DFT results

orthorhombic Ba5In4Te4Se7 in Imm2 was studied in r2SCAN+rVV10, where its spontaneous polarization equals 15.9 μC/cm2, its barrier height for polarisation switching, upper bound equals 128 meV atom⁻¹, its potential-well depth of the polar phase (upper limit) equals 128 meV atom⁻¹, its upper bound on the ideal switching field equals 64.5 MV/cm and its total-energy difference E(nonpolar reference) − E(polar) equals 128 meV atom⁻¹. orthorhombic ordered K1.5Na1.5NO4 in Pbcn was studied in HSE06, where its theoretical smallest valence-to-conduction band separation at the same k-point equals 6.24 eV and its theoretical band gap with SOC equals 6.24 eV. Within r2SCAN, orthorhombic lutetium orthoaluminate in Imma is found to have a lutetium 5d occupation number per atom of 1.2, a barycentre of the filled part of the Lu 5d band referenced to the valence band edge E_v of -2.86 eV, a lutetium 4f occupation number per atom of 14, a barycentre of the filled part of the Lu 4f band referenced to the valence band edge E_v of -2.08 eV, an aluminum 3p occupation number per atom of 0.7 and a barycentre of the filled part of the Al 3p band referenced to the valence band edge E_v of -4.00 eV. Within r2SCAN, monoclinic Mg4PtAg in C2/m is found to have a width of the photon-energy range with hyperbolic dispersion of 0.00 eV and an average interband ε₂ between 800 and 2500 nm of 34. Within r2SCAN+U+rVV10 shifted to the HSE06 gap, monoclinic MnGeBr4 in C2/m is found to have a refractive index nearly perpendicular to (100) at a wavelength of 589 nm of 2.23, a RI at 589 nm (along b) of 2.33 and a refractive index (589 nm, 5° from c) of 2.36. Within r2SCAN shifted to the HSE06 gap, Ag3VO4 in Pmn21 is found to have a long-wavelength refractive index of 2.26, an electronic part of the relative permittivity (ε_el) of 5.12, a real refractive index (589 nm) of 2.39, a long-wavelength birefringence of 0.075, a birefringence value (Δn) at λ = 589 nm of 0.106 and an absorption threshold for vertical transitions at α = 1 μm⁻¹ of 2.72 eV. K2Hf2O5 in Pnna was studied in r2SCAN, where its hole effective mass along [100] equals 2.1 m₀, its hole mass parallel to the c-axis equals 26 m₀ and its effective hole mass parallel to b equals 42 m₀. Within r2SCAN+rVV10 shifted to the HSE06 gap, cinnabar-type mercury(II) selenide is found to have a theoretical offset of the absorption onset above the band gap of 0.20 eV, an absorption threshold for vertical transitions at α = 10 μm⁻¹ of 2.68 eV, an α at 589 nm (direct transitions only) of 3.1 per μm and an ideal solar cell efficiency η (thickness L = 0.5 μm, direct absorption) of 25.4 %. Within r2SCAN+rVV10, orthorhombic yttrium barium cuprate in Pmmm is found to have an aggregate shear modulus of 68.5 GPa, an orientation-averaged Young's modulus of 176 GPa, an isotropic Poisson's ratio of 0.282, a C11 of 247 GPa, a C12 of 131 GPa and a C13 of 72.8 GPa. Experiment gives Ba2YCu3O7 (Pmmm) a shear modulus of 38.5 GPa (291 K, bulk YBCO with microcracks), a Young's modulus of 157.9 GPa (powder, 0 K, ultrasonic pulse-echo) and a Poisson's ratio of 0.163 (4.2% porosity). Sn3Ge2S10 in P-3m1 (-1.6% biaxial strain in the (0001) plane) was studied in r2SCAN+rVV10 (remark: without LO-TO splitting), where its highest-frequency Γ mode without LO–TO splitting equals 393 cm^-1. Within r2SCAN, monoclinic Rb3LaF6 in C2/m is found to have a ΔH_f of -3.50 eV atom⁻¹. Within r2SCAN, monoclinic zinc molybdenum oxide in P21/c (under biaxial strain of -1% in the (001) plane) is found to have a lattice parameter a of 5.950 Å, a lattice parameter b of 10.14 Å, a lattice parameter c of 11.86 Å, a volumetric mass density of 2.408 g/cm3, an average nearest-neighbor distance ⟨d_NN⟩ of 1.785 Å and a shortest Mo–neighbor distance in the first coordination shell of 1.760 Å. In experiments on unstrained ZnMoO4 (P-1), the density is 4.34 g/cm³.